{"formula": "AgNbSe₃", "sg": "Cmcm", "xc": "HSEsol", "volume [Å³/atom]": 20.6}
{"formula": "C₆H₁₂CaO₁₄P₂", "sg": "P1̄", "xc": "r²SCAN+rVV10", "formation energy relative to the convex hull [meV per atom]": 133, "energy of cohesion [eV/atom]": 4.79, "ρ [g/cc]": 2.02}
{"formula": "strontium zirconium oxide (SrZrO₃)", "sg": "Pnma", "xc": "r2SCAN", "coefficient of thermal expansion (CTE) in the a direction at 300 K [ppm/K]": 1.5, "coefficient of linear thermal expansion (CLTE) parallel to b at 300 K [ppm/K]": 10.4, "coefficient of thermal expansion (CTE) in the c direction at 300 K [ppm/K]": 12.6, "measured": "linear thermal expansion coefficient = 9.69 10⁻⁶/K (mean coefficient, undoped, dilatometry), linear thermal expansion coefficient = 12.09 10⁻⁶/K (orthorhombic perovskite, along c, 295 to 953 K, high-temperature powder XRD)"}
{"formula": "AlLaPtAu", "sg": "R3m", "xc": "BEEF-vdW", "electronic density of states near the Fermi level (within about 0.2 eV) [states/eV per atom]": 0.625, "Fermi velocity averaged over the Fermi surface [10⁵ m/s]": 5.346}
{"formula": "Zr₂Ni₃", "sg": "Fdd2", "xc": "r2SCAN", "Zr-4d N(EF) per eV per Zr atom": 0.77, "Ni-3d N(EF) per eV per Ni atom": 0.37}
{"formula": "Ca₂ZnS₃", "sg": "P3̄m1", "xc": "PBEsol", "lowest ω_opt(Γ) (< 0 if imaginary) [1/cm]": 64.00, "ε∞ (isotropic average)": 6.273, "orientationally averaged refractive index in the long-wavelength limit": 2.505, "birefringence Δn (ne − no)": -0.044}
{"formula": "MgBeZn4S6", "sg": "P3m1", "xc": "revM06", "theoretical E_gap [eV]": 5.29}
{"formula": "CoBO3", "sg": "P6322", "xc": "Boltzmann equation in r²SCAN", "relative coherence contribution to the lattice thermal conductivity at 300 K (BTE, r2SCAN) [%]": 1.00, "ratio of maximum to minimum directional lattice thermal conductivity at 300 K from the Boltzmann transport equation with the r2SCAN functional": 1.02, "κ_lat along the lowest-conductivity axis (T = 300 K, r²SCAN) [W/m-K]": 48.1, "average frequency-normalised phonon linewidth at 300 K (Boltzmann transport, r2SCAN) [%]": 0.50, "orientation-averaged phonon thermal conductivity at 300 K from r²SCAN Boltzmann transport calculations [W/m-K]": 48.93}
{"formula": "Ra2Cu2NpS5", "sg": "C2/m", "xc": "r2SCAN", "net magnetic moment μ [μB/atom]": 0.00}
{"formula": "antimony thiophosphate (SbPS₄)", "sg": "P2₁/m", "xc": "r²SCAN+rVV10", "CBM effective mass [m₀]": 0.79}
{"formula": "Hf₄C₂As", "sg": "Cmcm", "xc": "r2SCAN", "formation energy per atom [eV/atom]": -1.00}
{"formula": "magnesium ditelluride (MgTe₂)", "sg": "Pnnm", "xc": "HSE06", "volume [Å³/atom]": 30.1, "measured": "MgTe2 (Pa-3): volume = 28.89 Å³/atom (diffraction)"}
{"formula": "C₂₀H₂₈Na₂O₂₆Zn", "sg": "C2/m", "xc": "r²SCAN+rVV10", "shortest H–O bond length [Å]": 0.97, "shortest H–C bond length [Å]": 1.08, "shortest C–O bond length [Å]": 1.22, "smallest carbon–carbon separation d_min [Å]": 1.39, "shortest Zn–O bond length [Å]": 2.05, "shortest Na–O bond length [Å]": 2.28}
{"formula": "Y₂AgAu₃Ga₄", "sg": "P4̄m2", "xc": "r2SCAN", "interband contribution to ε2 at 0.5 eV": 51, "interband contribution to ε2 at 0.75 eV": 37, "interband contribution to ε2 at 1 eV": 21, "interband contribution to ε2 at 1.25 eV": 16, "interband contribution to ε2 at 1.5 eV": 18, "interband contribution to ε2 at 2 eV": 13}
{"formula": "Cs₂TiO(P₂O₇)", "sg": "Pnma", "xc": "r2SCAN", "electron occupation of the 2p subshell per oxygen atom": 5.0, "VBM-referenced center of mass of the occupied O 2p partial DOS [eV]": -2.37}
{"formula": "BaLiAgGa", "sg": "P2₁/m", "case": "2/2 superlattice", "xc": "SevenNet-l3i5 (machine-learned potential)", "volume [Å³/atom]": 26.8}
{"formula": "Rb2CdF2I2", "sg": "I4/mmm", "case": "-1.5% biaxial strain in the (001) plane, other dimensions held", "xc": "PBEsol", "remark": "without LO-TO splitting", "highest Γ-point phonon frequency [1/cm]": 233}
{"formula": "TeO3", "sg": "R-3c", "xc": "r2SCAN", "position of the strongest infrared absorption band [1/cm]": 762, "IIR of the strongest band [km/mol]": 1157, "total IR intensity [km/mol]": 3524, "wavenumber of the highest-lying longitudinal polar phonon [1/cm]": 873}
{"formula": "LiPd₂Tl", "sg": "I4/mmm", "xc": "r2SCAN", "Drude plasma energy ħΩ_p [eV]": 6.58, "Fermi velocity vF (rms) [×10⁵ m/s]": 10.7, "figure of merit ρ0λ [×10⁻¹⁶ Ω m²]": 12.3, "minimum plasma frequency [eV]": 5.48, "ωp,max [eV]": 8.37, "best-axis ρλ [×10⁻¹⁶ Ω m²]": 7.77}
{"formula": "C₁₀H₈Er₂N₄O₁₄S", "sg": "C2/c", "xc": "r²SCAN+rVV10", "remark": "4f levels left out", "theoretical E_gap [eV]": 3.76}
{"formula": "defect chalcopyrite HgIn₂Te₄", "xc": "r²SCAN+rVV10", "volume [Å³/atom]": 35.1, "measured": "volume = 33.81 Å³/atom (diffraction)"}
{"formula": "vanadium dioxide (VO₂)", "sg": "C2/m", "xc": "r²SCAN+U", "formation energy relative to the convex hull [meV per atom]": 74, "ρ [g/cc]": 4.05, "measured": "VO2 (P21/c): density = 4.65 g/cm³"}
{"formula": "melt-quenched amorphous Al₂MgO₄", "case": "Hᵢ", "xc": "HSE06", "remark": "this method missed its lab check; a learned potential made the glass; only 2 of 6 sites gave a value", "1σ site-to-site variation in the vertical trap level above EV, charge state change -1 to 0 [eV]": 0.45}
{"formula": "Nd₃AlSe₆", "sg": "Cmc2₁", "xc": "r²SCAN+rVV10", "remark": "4f levels left out", "theoretical E_gap [eV]": 2.00}